Simulation summary

BiHg3O4I [R3] was studied in optB86b-vdW, where its E_f equals -0.44 eV/atom.
Within PET-OMAD-S (machine-learned potential), Ru3Ni [P-6m2] (remark: without LO-TO splitting) is found to have a highest optical phonon frequency at Γ of 268 cm^-1.
Within r2SCAN+rVV10, Rb4Ag3Sn14Sb6 [Pm-3] (without spin polarization) is found to have a density of 5.61 g/cc, an E_coh of 3.05 eV/atom and a D(EF) of 0.334 per eV per atom.
When unstrained SiO2 (P42/mnm) is measured, the optical gap is 8.75 eV (single crystal, 290 K, optical absorption threshold). beta-cristobalite silicon(IV) oxide [I-42d] (+2% uniaxial deformation along [001], cell otherwise fixed) was studied in DFT (r2SCAN), where its theoretical minimum vertical band gap equals 6.268 eV.